Simulation summary

HSE06 gives BiTaW<sub>2</sub>O<sub>10</sub> [#38] a computed least direct gap of 2.39 eV, a computed band gap with spin-orbit coupling of 1.81 eV and a computed least direct gap with spin-orbit coupling of 2.32 eV.

HSE06 predicts that Ge2SiO6 [P42/mnm] has a computed least direct gap of 4.73 eV.

HSE06 gives Rb<sub>2</sub>CuBr<sub>3</sub> [#62] a computed least direct gap of 3.66 eV and a computed band gap with spin-orbit coupling of 3.64 eV.

HSE06 predicts that Gd<sub>2</sub>SbO<sub>2</sub> [#64] has a computed least direct gap of 1.09 eV.

HSE06 predicts that BaGa12O19 [P63mc] has a computed least direct gap of 4.14 eV, a density of 6.31 g/cm³ and an energy above competing phases of 11 meV/atom.

HSE06 gives Mn<sub>7</sub>F<sub>18</sub> [#2] a computed least direct gap of 0.74 eV.

HSE06 gives Nd<sub>4</sub>Si<sub>4</sub>O<sub>5</sub>N<sub>6</sub> [#198] (remark: 4f levels left out) a computed least direct gap of 4.86 eV.

HSE06 gives VIrSi [F-43m] a computed least direct gap of 1.99 eV, a computed band gap with spin-orbit coupling of 1.08 eV and a computed least direct gap with spin-orbit coupling of 1.80 eV.

optB88-vdW predicts that cristobalite-type BPO<sub>4</sub> [#82] has a computed least direct gap of 7.66 eV.

HSE06 predicts that Na3PbIn3Br8 [R-3m] has a computed least direct gap of 3.58 eV, a computed band gap with spin-orbit coupling of 2.82 eV and a computed least direct gap with spin-orbit coupling of 3.21 eV.

HSEsol gives benitoite-type BaTiSi<sub>3</sub>O<sub>9</sub> a computed least direct gap of 5.21 eV.

HSE06 gives BaGa2I8 [C2/m] a computed least direct gap of 2.97 eV, a computed band gap with spin-orbit coupling of 2.62 eV and a computed least direct gap with spin-orbit coupling of 2.68 eV.

HSE06 gives K<sub>2</sub>HfO<sub>3</sub> [#193] a computed least direct gap of 5.92 eV and a computed band gap with spin-orbit coupling of 5.91 eV.

HSE06 gives Ga<sub>2</sub>AlN<sub>3</sub> [#44] a computed least direct gap of 3.77 eV. Measurements on Ga2AlN3 (alloy, P63mc) find a band gap of 4.09 eV (film, photoluminescence peak).

HSE06 gives Eu<sub>2</sub>RhSbO<sub>7</sub> [#74] a computed least direct gap of 0.50 eV.

r2SCANh gives Pb<sub>2</sub>ZrTiO<sub>6</sub> [#160] a computed least direct gap of 3.89 eV, a computed band gap with spin-orbit coupling of 3.68 eV, a density of 8.04 g/cm³ and an energy above competing phases of 34 meV/atom.